formula & method & cell volume [Å³] \\
\hline
LiZn (NaTl type (B32), Fd-3m, Z = 8) & experiment & 240.8 \\
Sr10(AsO4)6F2 (apatite, P63/m, 42 atoms per cell) & experiment & 639.6 \\
LiMn2O4 (Fd-3m, 56 atoms per cell, diffraction) & experiment & 559.9 \\
GaN (wurtzite, P63mc, 4 atoms per cell, 300 K) & experiment & 45.74 \\
Co2Ta (C15, Fd-3m, 24 atoms per cell, 298 K) & experiment & 309.1 \\
HgH10C4S2 (C2/c, 68 atoms per cell, 294 K, diffraction) & experiment & 781.6 \\
Al2Be3Si6O18 (beryl, P6/mcc, 58 atoms per cell) & experiment & 670.7 \\
ThZn4 (BaAl4 type, I4/mmm, Z = 2) & experiment & 188.7 \\
KNiF3 (cubic, Pm-3m, 5 atoms per cell, single crystal, 295.6 K, X-ray Bond technique) & experiment & 64.53 \\
Mo5Si3 (I4/mcm, Z = 4, pure, not carbon-stabilised) & experiment & 453.5 \\
SnH14C4Br4N2 (P21/c, Z = 2, 298 K, diffraction) & experiment & 656.5 \\
RhHg2 (PtHg2 type, P4/mmm, Z = 1) & experiment & 62.09 \\
HgBa2Ca2Cu3O8 (Hg-1223, P4/mmm, Z = 1, X-ray powder diffraction) & experiment & 234.9 \\
FeS (PbO structure, P4/nmm, 4 atoms per cell) & experiment & 68.13 \\
Cs2SrN12 (Cmcm, Z = 8, diffraction) & experiment & 2176 \\
TmNiSb (F-43m, Z = 4, diffraction) & experiment & 243.1 \\
SnC2S2N2 (P-1, 14 atoms per cell, diffraction) & experiment & 277.8 \\
Li8AmO6 (Li8SnO6 type, R-3, hexagonal axes, Z = 3) & experiment & 436.6 \\
UAl3 (AuCu3 type, Pm-3m, Z = 1, 573 K) & experiment & 78.71 \\
AmAs (NaCl type, Fm-3m, 8 atoms per cell) & experiment & 202.7 \\
Ca3Zn3Te2O12 (Ia-3d, Z = 8, diffraction) & experiment & 2016 \\
Ca2Al2SiO7 (gehlenite, P-421m, 24 atoms per cell, X-ray diffraction) & experiment & 303 \\
NpSi2 (α, ThSi2 type, I41/amd, Z = 4) & experiment & 214.4 \\
Co2TiO4 (spinel, Fd-3m, Z = 8) & experiment & 602.5 \\